DFT results

CoMoNb<sub>2</sub> (110) (P4/mmm, tetragonal), d<sub>slab</sub> = 6.7 Å by PBEsol+DMFT => electronic heat capacity coefficient γ 12.344 mJ/(mol K²)
W4CoGaS8 (F-43m), on the lattice of Cr4CoGaS8 by PBEsol+DMFT => electronic heat capacity coefficient γ 33.28 mJ/(mol K²)
Ir<sub>3</sub>Cr (Pm-3m, cubic) by PBEsol+DMFT => electronic heat capacity coefficient γ 18.044 mJ/(mol K²)
D022 NbAl3 (I4/mmm) by PBEsol+DMFT => electronic heat capacity coefficient γ 1.648 mJ/(mol K²)
NiCo<sub>2</sub>RuGe<sub>2</sub> (P3m1, trigonal), keeping the RuCo<sub>2</sub>NiSi<sub>2</sub> lattice by PBEsol+DMFT => electronic heat capacity coefficient γ 24.672 mJ/(mol K²)
Ni10SnGe (C2/m) by PBEsol+DMFT => electronic heat capacity coefficient γ 65.02 mJ/(mol K²)
IrRh (Pmmn) by PBEsol+DMFT => electronic heat capacity coefficient γ 5.714 mJ/(mol K²)
VMgBr<sub>6</sub> (R-3, rhombohedral), biaxial ε<sub>∥</sub> = -1.5%, (0001) plane by PBEsol+DMFT => electronic heat capacity coefficient γ 71.496 mJ/(mol K²)
delta′-dititanium nitride (Ti2N) (I4<sub>1</sub>/amd, tetragonal) by PBEsol+DMFT => electronic heat capacity coefficient γ 3.813 mJ/(mol K²)
Co3Pt5 (P4/mmm) by PBEsol+DMFT => electronic heat capacity coefficient γ 131.52 mJ/(mol K²)
Co<sub>7</sub>V<sub>3</sub> (C2/m, monoclinic) by PBEsol+DMFT => electronic heat capacity coefficient γ 33.05 mJ/(mol K²)
VAg<sub>3</sub>Sc<sub>3</sub>S<sub>8</sub> (R-3m, rhombohedral) by PBEsol+DMFT => electronic heat capacity coefficient γ 63.99 mJ/(mol K²)
SrRuO3 (P63mc), at 15 GPa by PBEsol+DMFT => electronic heat capacity coefficient γ 19.270 mJ/(mol K²) [experiment: SrRuO3 (Pnma): Sommerfeld coefficient = 30 mJ/(mol K²) (from 1 to 7 K, by relaxation calorimetry, on a polycrystal)]
VNiO<sub>4</sub> (P2/c, monoclinic), under 6 GPa pressure by PBEsol+DMFT => electronic heat capacity coefficient γ 31.842 mJ/(mol K²)
Hf5TaNbC3 (P3m1) by PBEsol+DMFT => electronic heat capacity coefficient γ 16.95 mJ/(mol K²)
AgCo<sub>4</sub>Ti<sub>5</sub> (P4/mmm, tetragonal) by PBEsol+DMFT => electronic heat capacity coefficient γ 48.60 mJ/(mol K²)